First-principles data

* gold(I) cyanide (AuCN) in P6mm: r2SCAN+rVV10 and r2SCAN electron–LO-phonon coupling constant α_e 0.114, e⁻ polaron binding energy 4.1 meV, effective mass of the electron polaron 0.20 m_0, mean longitudinal optical phonon energy 36 meV
* silver hexafluorotantalate (AgTaF6) in R-3m: SevenNet-l3i5 (machine-learned potential) (remark: doubtful: the cell is unstable against strain in DFT) C11 16.38 GPa, C12 55.03 GPa, C13 12.97 GPa, C33 17.97 GPa, C44 7.27 GPa
* ZrRu3Al2 in P4/mmm: r2SCAN small-sphere absorption in water over the 400–700 nm range 11 μm²/μm³, small-sphere absorption in water over the 700–1350 nm range 10 μm²/μm³
* Sr2AgIn7 in P-4m2: r2SCAN reflectivity at 450 nm 66 %, reflectivity at 550 nm 59 %, reflectivity at 633 nm 61 %, reflectivity at 650 nm 61 %
* Zr3Si2/Si(001), with Pd segregation: r2SCAN interface energy E_int 0.57 J m-2
* AgZnRhF6 in P-31c, electron transport: HSE06 with spin–orbit coupling (remark: The electrons are so heavy that they may hop rather than move in bands, which the calculation assumes) maximum power factor per unit relaxation time (PF/τ) at 300 K 15 ×10¹⁰ W/(m K² s), maximum power factor per unit relaxation time (PF/τ) at 600 K 18 ×10¹⁰ W/(m K² s), maximum power factor per unit relaxation time (PF/τ) at 900 K 17 ×10¹⁰ W/(m K² s)
* CuAlO2(01−12) (delafossite structure)–Rh(001) interface: r2SCAN+rVV10 film–substrate separation 1.76 Å
* W3O5NH in P31m: r2SCAN+U formation enthalpy -1.48 eV/atom
* Cr7Se8 in C2/m: r2SCAN mean atomic volume 19.6 Å³/atom; vs experiment: volume 18.64 Å³/atom (diffraction)
* VBSe3 in R-3: r2SCAN+rVV10 mean on-site interatomic force constant (IFC) for V 124 N/m, mean on-site interatomic force constant (IFC) for B 217 N/m, mean on-site interatomic force constant (IFC) for Se 141 N/m
* ordered Mg3As1.5P0.5 in P42/nmc: r2SCAN+rVV10 κ_L along the highest-κ direction at 300 K (r2SCAN, BTE) 3.65 W/mK
* benitoite (BaTiSi3O9): r2SCAN+D3 bulk modulus B_0 123 GPa; vs experiment: bulk modulus 117.9 GPa (benitoite, low-pressure hexagonal, single crystal, single-crystal X-ray diffraction compression)
* Ta2CuRuNi2Ga2 in C222, in the unit cell of V2CuRuNi2Ga2: PBEsol softest optical mode frequency at q = 0 (negative if unstable) 62.29 cm⁻¹
* ordered Cs0.5K0.5SbO2 in C2: r2SCAN Cs 5p electron count per atom (filled states) 5.9, DOS-weighted average of E − E_VBM over occupied Cs 5p states -7.74 eV, K 3p electron count per atom (filled states) 6.0, DOS-weighted average of E − E_VBM over occupied K 3p states -13.27 eV, Sb 5s electron count per atom (filled states) 1.4, DOS-weighted average of E − E_VBM over occupied Sb 5s states -6.66 eV
* PaBrCl4 in Pnnm: r2SCAN+rVV10 m*_h,∥c 3.4 m_0, hole eff. mass (a direction) 5.9 m_0, b-axis hole mass m_h,b 8.4 m_0
* Lu6Cr3Th11O40 in P-42m: r2SCAN net magnetic moment μ 0.00 μB/atom
* Ta2MnRh9 in P4/mmm: r2SCAN Ta 5d partial density of states at the Fermi level per eV per Ta atom 0.36, Mn 3d partial density of states at the Fermi level per eV per Mn atom 0.49, Rh 4d partial density of states at the Fermi level per eV per Rh atom 0.69
* CaLaPd4Ga2 in P-6m2: r2SCAN nearest-neighbour Pd–Ga distance 2.60 Å, nearest-neighbour Ca–Pd distance 3.00 Å, nearest-neighbour La–Pd distance 3.06 Å
* Zn4Ta2O9 (0001) surface in P-3c1, outermost layer Zn, subsurface 3 O, from the bulk band edges: r2SCAN surface ionisation energy 6.20 eV
* amorphous Ge35Sb32S33: r2SCAN with HSE06's shift (remark: a learned potential made the glass) index of refraction at 1550 nm 4.319
* β-Fe2O(PO4) in I41/amd: r2SCAN net magnetic moment μ 0.00 μB/atom
* Ta2PdS6 in C2/m, Si dopant on a S site (site 3 of 3), 1 in every 18 substituted: r2SCAN+D3(BJ) mean density of states in a window of roughly ±0.4 eV centred on E_F 0.213 states/eV per atom
* In2Ga4Te5Se in Cm: rev-vdW-DF2 effective mass of electrons 0.12 m_0
* NaPb2GaI6 in R3: r2SCAN+rVV10 magnitude of the Ga quadrupole coupling constant 0.243 MHz, highest NQR transition frequency for Ga 0.122 MHz
* MnCo2Al4 (11-20) surface in R-3m: r2SCAN E_surf 1.95 J m-2
* Na2Rb2SSe in P4mm: HSE06 mean atomic volume 33.4 Å³/atom
* TaPd6Sn in P4/mmm: r2SCAN Sn 5p electron count per atom (filled states) 2.6, tin 5p band centre (filled states only, Fermi level at zero) -4.29 eV
* NbRhNi2 in P4/mmm: r2SCAN (remark: without LO-TO splitting) ω_max(Γ) 246 cm⁻¹
* K2La2US6 in C2/m: HSE06 theoretical lowest direct bandgap 2.83 eV
* MnPt5 in C2/m: r2SCAN maximum spin moment within an atomic sphere 4.09 Bohr magnetons
* Rb2O2H2SeCl4 in Cmc21: r2SCAN bulk modulus B_0 15 GPa
* tetragonal iron disilicide, (001) plane strained biaxially by -1.6%: PBEsol softest optical mode frequency at q = 0 (negative if unstable) 235.7 cm⁻¹